Calculated properties

compound	symmetry	system	functional	remark	result
AgNiRuF6	P-31c	-	r2SCAN+U	-	bulk modulus K 58 GPa
Ca2Sb6Th3Y	C2/m	temperature: 1200	PET-MAD	-	thermal expansion anisotropy (α_max − α_min along the cell axes) from 300 K to 1200 K in MD with a universal potential 4.9 ppm/°C
Ge2Sc2Te7	C2/m	-	DFT-PBEsol	-	lowest Γ-point phonon frequency excluding acoustic modes (imaginary reported as negative) -87.68 cm-1
Cu2Se2SnTe2Zn	C2	-	HSE06 + spin-orbit coupling	-	intrinsic thermopower along the most conductive direction at room temperature -422 uV/K; intrinsic thermopower along the most conductive direction at 600 K -221 uV/K; intrinsic thermopower along the most conductive direction at 900 K -154 uV/K; 300 K undoped thermopower along the axis of second-highest σ -540 uV/K; 600 K undoped thermopower along the axis of second-highest σ -280 uV/K; 900 K undoped thermopower along the axis of second-highest σ -190 uV/K
amorphous Sr20Ti20O60	-	electrons trapped by the film itself, site-to-site average	DFT-HSE06	this method failed its lab check; a learned potential made the glass; often metastable	E(2−/−) - E_VBM 5.09 eV; E_CBM - E(2−/−) -0.28 eV
CuHfNaS3	P21/m	-	DFT-r2SCAN	-	energy above the hull (EAH) 0.0 meV per atom; energy of cohesion 4.77 eV/atom; density 5.03 g/cc; formation energy E_f calculated with spin–orbit coupling (SOC) -1.400 eV/atom
GeNbRu	Pnma	-	DFT-r2SCAN	-	reflectivity (450 nm) 54 %; reflectivity (550 nm) 55 %; reflectivity (633 nm) 55 %; reflectivity (650 nm) 55 %
ordered In0.125Ga0.875N	Cm	-	DFT-r2SCAN	-	main Raman peak position 514 cm-1; strongest Raman peak area as % of total spectral area 15; differential Raman cross section per unit volume of the strongest line 47 ×10⁻⁹ per cm per sr; Raman efficiency summed over all modes 310 ×10⁻⁹ per cm per sr; average electronic contribution to the dielectric constant 5.70
AlO4W	Cmmm	under biaxial strain of +2.4% in the (010) plane	DFT-r2SCAN	-	d_max from Al to its first coordination shell 1.953 Å; strain perpendicular to the (010) plane -1.316 %
BaF5Fe	C2/c	-	DFT-HSE06	-	calculated direct band gap 4.92 eV
Zn2Nb2Te5	P1	-	r2SCAN+rVV10	-	density 6.63 g/cc; energy relative to competing phases 64 meV per atom; total density of states (TDOS) at EF 0.17 per eV per atom
MnPt2Se6	C2/m	2D sheet, layer number N = 1	rVV10	-	cleavage energy 0.41 J m⁻²
ordered FeSe0.5S0.5	P4mm	temp. 600 K	r2SCAN+rVV10	-	lattice thermal conductivity (κl) along [100] 3.4 W/mK; κ_lat (b axis) 3.4 W/mK; lattice thermal conductivity κl in the c direction 0.68 W/mK
CuMnPd6	Fm-3m	-	DFT-r2SCAN	-	orbital-resolved DOS at EF for Mn 3d (eV⁻¹ per Mn atom) 0.15; orbital-resolved DOS at EF for Pd 4d (eV⁻¹ per Pd atom) 1.11; orbital-resolved DOS at EF for Cu 3d (eV⁻¹ per Cu atom) 0.20
amorphous La20Al20O60	-	oxygen vacancy defect, site-to-site average	DFT-HSE06	this method failed its lab check; a learned potential made the glass	E(2−/−) - E_VBM 4.91 eV; E_CBM - E(2−/−) 0.36 eV; E(0/2+) - E_VBM 3.60 eV; E_CBM - E(0/2+) 1.67 eV; E(2−/0) - E_VBM 4.85 eV; E_CBM - E(2−/0) 0.42 eV
SrTeO3·H2O	P21/c	-	r2SCAN+rVV10	-	mean onsite force constant of the strontium atoms 119 N/m; mean onsite force constant of the hydrogen atoms 234 N/m; mean onsite force constant of the tellurium atoms 528 N/m; mean onsite force constant of the oxygen atoms 277 N/m
Ag2SnTe3	Cc	(010) surface plane	r2SCAN+rVV10	-	surface energy 0.43 J m⁻²
BaGa2PdZn	I-4m2	-	DFT-r2SCAN	-	optical dielectric constant (real part, 633 nm) -8.1; imaginary part of the dielectric function at 633 nm 15
Al7C3N3	P63mc	-	DFT-r2SCAN	-	rms displacement of Al along c at 298 K 0.059 Å; rms thermal displacement of Al atoms normal to the c axis at 298 K 0.062 Å; rms displacement of C along c at 298 K 0.062 Å; rms thermal displacement of C atoms normal to the c axis at 298 K 0.060 Å; rms displacement of N along c at 298 K 0.058 Å; rms thermal displacement of N atoms normal to the c axis at 298 K 0.064 Å
In3Rb2	I4/mmm	(110) surface plane, terminated by Rb over In, from the bulk band edges	DFT-HSE06	-	surface IP 2.32 eV
C5Hf4Nb	I4/m	-	PBEsol+DMFT	-	long-time d-shell moment in the paramagnet (maximum over sites) 0.051 Bohr magnetons; highest instantaneous on-site magnetic moment of the d electrons 1.637 Bohr magnetons; m*/m_band 1.014
B3LiN6Sr4	Im-3m	-	an estimate of Ce³⁺'s light (PBEsol ΔSCF and a learned potential's force constants, scaled to measurement)	-	estimated Ce³⁺ 5d–4f photoluminescence (PL) energy 2.53 eV
Co7Ir	Fm-3m	-	DFT-r2SCAN	-	volumetric expansion from zero-point vibrations relative to the static lattice 0.37 % of volume; 300 K volume 11.61 Å³ per atom; mass density at room temperature 10.82 g/cc; bulk modulus without zero-point or thermal effects 211 GPa; bulk modulus of elasticity at 0 K 208 GPa; bulk modulus of elasticity at room temperature 205 GPa
Hg2TiV2S6	C2/m	-	r2SCAN+rVV10	-	Ti magnetic moment 0.17 Bohr magnetons; V magnetic moment 1.21 Bohr magnetons